rhombohedral MoB2; r2SCAN; average volume per atom: 9 Å³ per atom; vs measured: MoB2 (P6/mmm): volume 8.27 Å³/atom (diffraction)
FeS2 [R-3m], spin polarization neglected; PBE; average volume per atom: 15 Å³ per atom; vs measured: FeS2 (Pa-3): volume 13.25 Å³/atom (diffraction)
Ni2AuAl [P4/mmm]; r2SCAN; average volume per atom: 13 Å³ per atom
LiMn6In2Ga2Sn2 [Amm2]; r2SCAN; average volume per atom: 18 Å³ per atom
Co2(OH)3Br [R-3m]; r2SCAN; average volume per atom: 11 Å³ per atom
KNaAg3F5 [I4mm]; r2SCAN+U; average volume per atom: 15 Å³ per atom
Au3Mo2F20 [P4/m]; r2SCAN+U; average volume per atom: 24 Å³ per atom
LiSnP [P6_3mc]; LAK; average volume per atom: 25 Å³ per atom